r²SCAN predicts that CuNb$_2$Sb$_3$ (P$\bar{4}$m2) (remark: without LO-TO splitting) has a top zone-centre optical mode of 223 cm^-1.
r²SCAN+rVV10 gives HoSI (Pmmn) (remark: without LO-TO splitting) a top zone-centre optical mode of 318 cm^-1.
r²SCAN predicts that V$_4$Au (I4/m) (on the lattice of Ta4Au) (remark: without LO-TO splitting) has a top zone-centre optical mode of 199 cm^-1.
r²SCAN predicts that SrLa2SnO6 (R-3) (remark: without LO-TO splitting) has a top zone-centre optical mode of 625 cm^-1.
r²SCANh predicts that Ba3V2O8 (R-3m) (remark: without LO-TO splitting) has a top zone-centre optical mode of 890 cm^-1.
r²SCANh gives zinc-blende ZnSe (F-43m) (remark: without LO-TO splitting) a top zone-centre optical mode of 205 cm^-1. When ZnSe (F-43m) is measured, the highest zone-centre phonon is 207 cm⁻¹ (zincblende, Raman scattering).
PBEsol predicts that Ge3Sn2S3Se2 (R3m) (at 2 GPa) (remark: without LO-TO splitting) has a top zone-centre optical mode of 249 cm^-1.
HSE06 predicts that TaMo$_5$ (Cmmm) (remark: without LO-TO splitting) has a top zone-centre optical mode of 292 cm^-1.
LDA predicts that SnCdSeTe (Pmn2$_1$) (remark: without LO-TO splitting) has a top zone-centre optical mode of 124 cm^-1.
PBEsol+U predicts that Ba$_5$Ir$_2$O$_{10}$ (C222$_1$) (remark: without LO-TO splitting) has a top zone-centre optical mode of 704 cm^-1.
LDA gives beta-PbO2 (P42/mnm) (+2.4% biaxial strain in the (100) plane, other dimensions held) (remark: without LO-TO splitting) a top zone-centre optical mode of 585 cm^-1. Experimentally, unstrained PbO2 (P42/mnm) has a highest zone-centre phonon of 653 cm⁻¹ (Raman).
vdW-DF3-opt2 gives Hf$_3$Te$_2$Se (R32) (remark: without LO-TO splitting) a top zone-centre optical mode of 198 cm^-1.
LDA gives TiBiTe$_2$ (P$\bar{6}$m2) (remark: without LO-TO splitting) a top zone-centre optical mode of 315 cm^-1.
MACE-MPA-0 (machine-learned potential) predicts that PbAgO$_2$ (P4/mmm) (remark: without LO-TO splitting) has a top zone-centre optical mode of 480 cm^-1.
r²SCAN+rVV10 predicts that MgHg$_2$Cd$_2$Se$_5$ (I$\bar{4}$m2) (remark: without LO-TO splitting) has a top zone-centre optical mode of 298 cm^-1.
r²SCAN gives In$_3$GaO$_6$ (Ia$\bar{3}$) (remark: without LO-TO splitting) a top zone-centre optical mode of 643 cm^-1.
HISS gives Y2Sb (P4/nmm) (remark: without LO-TO splitting) a top zone-centre optical mode of 200 cm^-1.
SevenNet-l3i5 (machine-learned potential) gives Fe$_3$CoMn$_2$ (P4/mmm) (remark: without LO-TO splitting) a top zone-centre optical mode of 398 cm^-1.
HSE06 gives Sr2LaNbO6 (I4/m) (remark: without LO-TO splitting) a top zone-centre optical mode of 798 cm^-1.
HSE06 gives Cu$_2$TeS (Cmc2$_1$) (on the lattice of Ag2TeS) (remark: doubtful: a control may not isolate what it is meant to, or may not be quite as described; without LO-TO splitting) a top zone-centre optical mode of 324 cm^-1.
PBEsol gives TlBiSTe (R3m) (on the lattice of KBiSTe) (remark: without LO-TO splitting) a top zone-centre optical mode of 171 cm^-1.
PBEsol gives Ga$_2$Al$_4$As$_3$Sb$_3$ (P3m1) (remark: without LO-TO splitting) a top zone-centre optical mode of 358 cm^-1.
HSE06 gives AgCoZnGa (F$\bar{4}$3m) (remark: without LO-TO splitting) a top zone-centre optical mode of 171 cm^-1.
r²SCAN+U gives CeCr(BO$_3$)$_2$ (R$\bar{3}$) (remark: without LO-TO splitting) a top zone-centre optical mode of 1250 cm^-1.
PET-OMat-S (machine-learned potential) predicts that Ge5C3 (Cm) (+1% biaxial strain in the (001) plane) (remark: without LO-TO splitting) has a top zone-centre optical mode of 898 cm^-1.
r²SCAN gives CsRbPb$_2$F$_6$ (Pm) (remark: without LO-TO splitting) a top zone-centre optical mode of 444 cm^-1.
r²SCAN+U predicts that V$_3$S$_5$ (P1) (remark: without LO-TO splitting) has a top zone-centre optical mode of 430 cm^-1.
PET-OMat-S (machine-learned potential) gives Ru$_4$Co$_2$NiAl$_7$ (C2/m) (remark: without LO-TO splitting) a top zone-centre optical mode of 366 cm^-1.
PET-MAD-S 1.6 (machine-learned potential) predicts that Cu7P (Fm-3m) (remark: without LO-TO splitting) has a top zone-centre optical mode of 262 cm^-1.
PBEsol predicts that RbK2InCl4 (P2/m) (remark: without LO-TO splitting) has a top zone-centre optical mode of 147 cm^-1.
PBEsol gives Al$_5$NP$_4$ (I$\bar{4}$) (remark: without LO-TO splitting) a top zone-centre optical mode of 587 cm^-1.
r²SCAN+rVV10 gives Mg2HgZn2Se5 (I-4m2) (remark: without LO-TO splitting) a top zone-centre optical mode of 338 cm^-1.